DFT results

r²SCAN predicts that monoclinic Ca2Pd2In (space group No. 15) has a phonon entropy S_ph(50 K) of 26.5 J/(mol K), a phonon entropy S_ph(100 K) of 77.5 J/(mol K), a phonon entropy S_ph(200 K) of 151.5 J/(mol K), a phonon entropy S_ph(298 K) of 199.0 J/(mol K), a phonon entropy S_ph(600 K) of 284.5 J/(mol K) and a phonon entropy S_ph(1000 K) of 348.0 J/(mol K). r²SCAN gives cubic SrAgAu4 (space group No. 216) a distance to the convex hull of 21 meV per atom, a crystal binding energy relative to isolated atoms of 3.50 eV atom⁻¹, a density of states at the Fermi level of 0.32 per eV per atom, a band-structure Sommerfeld coefficient γ_band of 4.50 mJ/(mol K²), a theoretical density of 13.21 g/cc and a formation energy per atom including spin-orbit coupling of -0.444 eV atom⁻¹. harmonic phonons (r2SCAN, with PBEsol+U's Born charges) gives LiTl2CrF6 (space group P-3m1) a S_vib(298 K, r2SCAN) of 315 J/(mol K), a constant-volume heat capacity at 298 K (r2SCAN, harmonic approximation) of 219 J/(mol K), a highest zone-centre mode frequency from r²SCAN, neglecting LO–TO splitting of 559 cm-1, a frequency of the most unstable phonon mode from r2SCAN (negative, or 0 if all modes are stable) of 0 cm-1, a r2SCAN-calculated lowest optical vibrational frequency at Γ (minus sign for imaginary modes) of 31 cm-1 and an average phonon frequency (r2SCAN) of 227 cm-1. PBEsol+DMFT predicts that tetragonal Sc4Co3Ga (space group No. 123) has a Sommerfeld coefficient of 17.728 mJ/(mol K²). r²SCAN predicts that orthorhombic NbNiGe (space group No. 62) has a phonon entropy S_ph(50 K) of 6.0 J/(mol K), a phonon entropy S_ph(100 K) of 25.2 J/(mol K), a phonon entropy S_ph(200 K) of 62.1 J/(mol K), a phonon entropy S_ph(298 K) of 88.5 J/(mol K), a phonon entropy S_ph(600 K) of 138.6 J/(mol K) and a phonon entropy S_ph(1000 K) of 176.4 J/(mol K). r²SCAN predicts that hexagonal YCuSi (space group No. 194) has a C_V at 50 K of 18.6 J/(mol K), a C_V at 100 K of 44.1 J/(mol K), a C_V at 200 K of 63.3 J/(mol K), a C_V at 298 K of 69.0 J/(mol K), a C_V at 600 K of 73.2 J/(mol K) and a C_V at 1000 K of 74.4 J/(mol K). r2SCAN+rVV10 gives BiTe (space group P-3m1) a crystal binding energy relative to isolated atoms of 2.75 eV atom⁻¹, a density of states at the Fermi level of 0.02 per eV per atom, a band-structure Sommerfeld coefficient γ_band of 0.10 mJ/(mol K²), a theoretical density of 8.00 g/cc and a formation energy per atom including spin-orbit coupling of -0.169 eV atom⁻¹. As measured, BiTe (P-3m1) has a density of 8.23 g/cm³ (tsumoite, calculated from X-ray cell) and a formation enthalpy of -34 kJ/mol (298 K, EMF of concentration cells). a learned potential, harmonic, at constant volume, without any electrons' part, on a structure that the potential relaxed and DFT didn't predicts that monoclinic LiCa4InAs4 (space group No. 4) has a harmonic phonon heat capacity at 298 K calculated with a machine-learned potential of 234 J/(mol K). r²SCAN predicts that orthorhombic LiBiInO4 (space group No. 74) has a distance to the convex hull of 127 meV per atom, a crystal binding energy relative to isolated atoms of 4.00 eV atom⁻¹, a density of states at the Fermi level of 0.27 per eV per atom, a band-structure Sommerfeld coefficient γ_band of 4.41 mJ/(mol K²), a theoretical density of 6.56 g/cc and a formation energy per atom including spin-orbit coupling of -1.417 eV atom⁻¹. r²SCAN predicts that hexagonal HfAu2Zn3 (space group No. 191) has a distance to the convex hull of 77 meV per atom, a crystal binding energy relative to isolated atoms of 3.20 eV atom⁻¹, a density of states at the Fermi level of 0.31 per eV per atom, a band-structure Sommerfeld coefficient γ_band of 4.38 mJ/(mol K²), a theoretical density of 12.78 g/cc and a formation energy per atom including spin-orbit coupling of -0.283 eV atom⁻¹. r²SCAN gives tetragonal LaCuSi (space group No. 129) a distance to the convex hull of 69 meV per atom, a crystal binding energy relative to isolated atoms of 4.76 eV atom⁻¹, a density of states at the Fermi level of 0.40 per eV per atom, a band-structure Sommerfeld coefficient γ_band of 2.82 mJ/(mol K²) and a theoretical density of 6.06 g/cc. r2SCAN, quasi-harmonic to first order, at constant pressure, with the electrons' part, if any gives Cu2HgSnTe4 (space group I-42m) a r2SCAN-calculated heat capacity Cp at 300 K of 196.8 J/(mol K). r²SCAN predicts that orthorhombic GdPd2Au3 (space group No. 44) has a distance to the convex hull of 0.0 meV per atom, a crystal binding energy relative to isolated atoms of 4.37 eV atom⁻¹, a density of states at the Fermi level of 0.21 per eV per atom, a band-structure Sommerfeld coefficient γ_band of 3.00 mJ/(mol K²), a theoretical density of 14.33 g/cc and a formation energy per atom including spin-orbit coupling of -0.629 eV atom⁻¹. r²SCAN gives Ca6AgZn5 (space group Cmmm) a distance to the convex hull of 31 meV per atom, a crystal binding energy relative to isolated atoms of 2.13 eV atom⁻¹, a density of states at the Fermi level of 0.63 per eV per atom, a band-structure Sommerfeld coefficient γ_band of 17.8 mJ/(mol K²) and a theoretical density of 3.82 g/cc. r²SCAN predicts that orthorhombic TiNbNi (space group No. 46) has a distance to the convex hull of 36 meV per atom, a crystal binding energy relative to isolated atoms of 5.49 eV atom⁻¹, a density of states at the Fermi level of 0.99 per eV per atom, a band-structure Sommerfeld coefficient γ_band of 6.99 mJ/(mol K²) and a theoretical density of 7.33 g/cc. r²SCAN predicts that orthorhombic Sc3MgAu2 (space group No. 26) has a distance to the convex hull of 18 meV per atom, a crystal binding energy relative to isolated atoms of 4.11 eV atom⁻¹, a density of states at the Fermi level of 0.63 per eV per atom, a band-structure Sommerfeld coefficient γ_band of 8.88 mJ/(mol K²), a theoretical density of 7.36 g/cc and a formation energy per atom including spin-orbit coupling of -0.709 eV atom⁻¹. PBEsol+DMFT gives La2Ni2SnSiC2 (space group P4mm) a Sommerfeld coefficient of 10.032 mJ/(mol K²). PBEsol+DMFT gives tetragonal VCr4Al (space group No. 123) a Sommerfeld coefficient of 24.090 mJ/(mol K²). r2SCAN+rVV10 gives orthorhombic potassium tetrabromoaluminate (KAlBr4) (space group No. 52) a phonon entropy S_ph(50 K) of 60.0 J/(mol K), a phonon entropy S_ph(100 K) of 126.0 J/(mol K), a phonon entropy S_ph(200 K) of 210.6 J/(mol K), a phonon entropy S_ph(298 K) of 265.2 J/(mol K), a phonon entropy S_ph(600 K) of 366.6 J/(mol K) and a phonon entropy S_ph(1000 K) of 442.2 J/(mol K). PBEsol+DMFT gives monoclinic Sc5Nb2O12 (space group No. 12) (biaxial ε_∥ = -0.5%, (100) plane) a Sommerfeld coefficient of 2.98 mJ/(mol K²). r²SCAN gives orthorhombic BaCuScSeS2 (space group No. 63) a C_V at 50 K of 45.6 J/(mol K), a C_V at 100 K of 94.8 J/(mol K), a C_V at 200 K of 130.8 J/(mol K), a C_V at 298 K of 140.4 J/(mol K), a C_V at 600 K of 147.6 J/(mol K) and a C_V at 1000 K of 148.8 J/(mol K). r²SCAN predicts that hexagonal CrAl5 (space group No. 182) has an entropy at 298.15 K of 128.22 J/(mol K). r2SCAN, harmonic, at constant volume predicts that rock-salt HfN (space group Fm-3m) has a constant-volume heat capacity at 298 K (r2SCAN, harmonic approximation) of 39.8 J/(mol K). Experiment gives it a heat capacity of 40.4 J/(mol K). r2SCAN+U gives usovite-type Ba2CaCuCr2F14 a C_V at 50 K of 90 J/(mol K), a C_V at 100 K of 214 J/(mol K), a C_V at 200 K of 360 J/(mol K), a C_V at 298 K of 422 J/(mol K), a C_V at 600 K of 476 J/(mol K) and a C_V at 1000 K of 490 J/(mol K). r²SCAN predicts that monoclinic NaNd2IrO6 (space group No. 14) has a C_V at 50 K of 38 J/(mol K), a C_V at 100 K of 90 J/(mol K), a C_V at 200 K of 163 J/(mol K), a C_V at 298 K of 199 J/(mol K), a C_V at 600 K of 234 J/(mol K) and a C_V at 1000 K of 244 J/(mol K). r²SCAN gives monoclinic BaPt2AlSn (space group No. 11) a distance to the convex hull of 137 meV per atom, a crystal binding energy relative to isolated atoms of 4.93 eV atom⁻¹, a density of states at the Fermi level of 0.63 per eV per atom, a band-structure Sommerfeld coefficient γ_band of 7.35 mJ/(mol K²), a theoretical density of 9.76 g/cc and a formation energy per atom including spin-orbit coupling of -0.858 eV atom⁻¹. r²SCAN gives TaCoRuIn (space group F-43m) a distance to the convex hull of 58 meV per atom, a crystal binding energy relative to isolated atoms of 5.57 eV atom⁻¹, a density of states at the Fermi level of 0.37 per eV per atom, a band-structure Sommerfeld coefficient γ_band of 3.52 mJ/(mol K²), a theoretical density of 12.36 g/cc and a formation energy per atom including spin-orbit coupling of -0.233 eV atom⁻¹. r2SCAN+rVV10 predicts that rhombohedral TaV3Se8 (space group No. 166) has a distance to the convex hull of 17 meV per atom, a crystal binding energy relative to isolated atoms of 4.61 eV atom⁻¹, a density of states at the Fermi level of 0.37 per eV per atom, a band-structure Sommerfeld coefficient γ_band of 10.6 mJ/(mol K²), a theoretical density of 6.13 g/cc and a formation energy per atom including spin-orbit coupling of -0.878 eV atom⁻¹. r²SCAN predicts that half-Heusler TaCoSn has a phonon entropy S_ph(50 K) of 6.9 J/(mol K), a phonon entropy S_ph(100 K) of 27.3 J/(mol K), a phonon entropy S_ph(200 K) of 65.4 J/(mol K), a phonon entropy S_ph(298 K) of 92.1 J/(mol K), a phonon entropy S_ph(600 K) of 142.5 J/(mol K) and a phonon entropy S_ph(1000 K) of 180.3 J/(mol K). PBEsol+DMFT gives a (110) slab of tetragonal Y2CoAl (space group No. 123) (film thickness 9.6 Å) a Sommerfeld coefficient of 16.916 mJ/(mol K²). r2SCAN+rVV10 gives orthorhombic ScTe5 (space group No. 63) a distance to the convex hull of 60 meV per atom, a crystal binding energy relative to isolated atoms of 3.33 eV atom⁻¹, a density of states at the Fermi level of 0.26 per eV per atom, a band-structure Sommerfeld coefficient γ_band of 3.66 mJ/(mol K²), a theoretical density of 5.63 g/cc and a formation energy per atom including spin-orbit coupling of -0.540 eV atom⁻¹. r²SCAN predicts that Co2Al9 has a reaction volume change ΔV/V_0 (elements → compound) of -1.75 %, a heat of formation (ΔH_form) of -307 kJ/mol and a decomposition energy (compound minus competing phases) of -25 kJ/mol.